SevenNet-l3i5 (machine-learned potential) gives cubic PtCu3 (No. 221) (-0.75% biaxial strain parallel to (111)) a volume per atom of 12.8 Å³/atom.
r2SCAN+rVV10 gives trigonal SrCa2Bi2 (No. 164) an enthalpy of formation of -1.09 eV/atom.
DFT-r2SCAN gives tetragonal ThUAs2 (No. 123) a magnetic moment per atom of 0.00 μB/atom.
In experiments on BP (F-43m), the electron mass is 0.67 m_e (zincblende, 300 K). PBE+D4 gives zincblende boron phosphide (No. 216) an electron effective mass m* of 0.31 mₑ.
Experimentally, K2PdBr4 (P4/mmm) has an optical gap of 1.82 eV (single crystal, 8 K, optical absorption). PBE0@PBE predicts that tetragonal potassium tetrabromopalladate(II) (K2PdBr4) (No. 123) has a theoretical lowest direct band-gap energy E_dir of 3.301 eV.
LDA (VWN) predicts that bcc niobium (at 2 gigapascals) has an electronic density of states near the Fermi level (within about 0.2 eV) of 1.518 states/eV per atom and a mean carrier speed at the Fermi energy of 5.657 10⁵ m/s.
DFT-PBE predicts that orthorhombic NbGa4 (No. 63) has an enthalpy of formation of -0.13 eV/atom.
r2SCAN+U+rVV10 gives rhombohedral Ca4FeO5 (No. 166) an energy relative to the most stable decomposition products of 29 meV atom⁻¹.
Experimentally, Bi2Te3 (R-3m) has a smallest direct gap of 0.18 eV. r2SCAN+rVV10 predicts that hexagonal bismuth telluride (Bi2Te3) (No. 194) (spin polarization neglected) has a theoretical minimum direct band gap of 0.66 eV.
Experimentally, unstrained SnO2 (P42/mnm) has a thermal conductivity of 30.3 W/(m K) (ceramic, 311 K, 98% SnO2, bulk density 6.62 g/cm3). Experimentally, unstrained SnO2 (rutile, P42/mnm) has a thermal conductivity of 55 W/(m K) (in the basal plane). Experimentally, unstrained SnO2 (tetragonal, P42/mnm) has a thermal conductivity of 51.4 W/(m K) (single crystal, along c, 298 K, laser flash). DFT-PBEsol predicts that rutile tin dioxide (+3% biaxial strain parallel to (001)) has a lowest zone-center optical phonon frequency (negative if imaginary) of 125.5 cm⁻¹, a mean phonon thermal conductivity κph at a temperature of 300 K of 31.82 W/mK, a lattice thermal conductivity perpendicular to the c axis at 300 K of 23.14 W/mK, a lattice contribution to the c-axis thermal conductivity at 300 K of 49.17 W/mK and a directionally averaged lattice thermal conductivity at 300 K without isotope scattering of 33.41 W/mK.
Measurements on RbFeCl3 (P63/mmc) find an ordered moment of 2 μB (for Fe, 1.6 K, neutron powder diffraction). r2SCAN+U gives RbFeCl3 (C2/c) a maximum local magnetic moment of 3.60 Bohr magnetons, a magnetization of 0.00 T and an energy advantage of parallel spin alignment over the best alternative arrangement of -1 meV per magnetic atom.
DFT-r2SCAN predicts that tetragonal Tl2CdSnSe4 (No. 121) has a static dielectric constant ε0 of 30.5.
PBE+D3 predicts that InGaP2 (P3m1) (P3m1 order with 50% unlike pairs) (remark: doubtful: it includes the strain energy of another functional's geometry) has an energy measured from that of the P3m1 ordering with an unlike-pair fraction of 25% of -22.06 meV atom⁻¹.
DFT-PBEsol gives trigonal CaAs2O6 (No. 162) a volume per atom of 11.5 Å³/atom.
DFT-r2SCAN gives monoclinic tungsten diarsenide (WAs2) (No. 12) a volume per atom of 17.0 Å³/atom.
DFT-r2SCAN gives monoclinic Gd2Be2O5 (No. 15) a maximum local magnetic moment of 6.85 Bohr magnetons, a magnetization of 0.00 T and an energy advantage of parallel spin alignment over the best alternative arrangement of -3 meV per magnetic atom.
optB86b-vdW gives trigonal PbBi4Te4S3 (No. 164) a theoretical energy gap of 0.27 eV.
DFT-PBE gives trigonal magnesium antimonide (+3% (0001) biaxial strain, out-of-plane dimension fixed) an elastic strain energy of 15.18 meV atom⁻¹ and a ⟨σ∥⟩ (tension positive) of 2.784 GPa.
DFT-HSE06 gives SrWN3 (P1) a theoretical minimum direct band gap of 2.22 eV.
As measured, CrVO4 (Cmcm) has an ordered moment of 2.1 μB (powder, for Cr, 4.2 K, low-resolution neutron diffraction). DFT-PBE predicts that orthorhombic chromium vanadate (CrVO4) (No. 65) has a maximum local magnetic moment of 1.92 Bohr magnetons, a magnetization of 0.60 T, a modulus of the electron spin polarization P(EF) of 100 % and an energy advantage of parallel spin alignment over the best alternative arrangement of 41 meV per magnetic atom.
DFT-PBE predicts that cubic Ba4Fe3ZrO12 (No. 204) has a density ρ of 6.21 g/cc, an energy relative to the most stable decomposition products of 79 meV atom⁻¹ and a cohesive energy of 5.56 eV/atom.
revPBE gives cubic Sc3In a theoretical energy gap of 0.00 eV.
Experimentally, unstrained AuIn2 (Fm-3m) has a resistivity of 6.3 μΩ cm (273 K) and a resistivity of 8 μΩ cm (295 K, quoted from Jan et al.). DFT-r2SCAN predicts that cubic AuIn2 (No. 225) (-3% (001) biaxial strain, out-of-plane dimension fixed) has an e-ph resistivity at 300 K (I ∥ ab) of 5.860 uOhm cm, an e-ph resistivity at 300 K (I ∥ c) of 5.594 uOhm cm, an electron-phonon mass enhancement parameter λ of 0.333 and an electronic mean free path ℓ at 300 K of 20.18 nm.
MACE-MPA-0 (machine-learned potential) gives hexagonal LaFe3Sn2 (No. 191) (+0.8% biaxial strain parallel to (0001)) an elastic strain energy of 1.461 meV atom⁻¹ and a ⟨σ∥⟩ (tension positive) of 1.489 GPa.
DFT-r2SCAN gives monoclinic TlFe4Te5 (No. 12) an enthalpy of formation of -0.14 eV/atom.
r2SCAN+U gives orthorhombic lead manganite (PbMnO3) (No. 62) a maximum local magnetic moment of 2.56 Bohr magnetons, a magnetization of 0.00 T and an energy advantage of parallel spin alignment over the best alternative arrangement of -75 meV per magnetic atom.
DFT (LDA) predicts that tetragonal Ti2RuCu (No. 123) has an electronic density of states near the Fermi level (within about 0.2 eV) of 0.950 states/eV per atom and a mean carrier speed at the Fermi energy of 2.645 10⁵ m/s.
DFT-PBEsol predicts that W substituting for Ta in Ti2TaAl5 (P4/mmm) (1 in 4) has an energy of substitution of 0.56 eV.
PET-OMAD-S (machine-learned potential) gives tetragonal TiAlN (No. 119) a bulk modulus of 170 GPa.
rSCAN predicts that a (010)-oriented orthorhombic ordered Ga0.4Al0.6 surface (No. 71) (10.3 Å thick film) (remark: doubtful: it includes the strain energy of another functional's geometry) has a γ_surf of 0.72 J/m².
DFT-PBE gives monoclinic ordered CdI1.6Br0.4 (No. 5) a volume per atom of 81.6 Å³/atom.
r2SCAN+rVV10 gives monoclinic BiAsPoSe2 (No. 14) a density ρ of 7.24 g/cc, an energy relative to the most stable decomposition products of 83 meV atom⁻¹ and a cohesive energy of 2.86 eV/atom.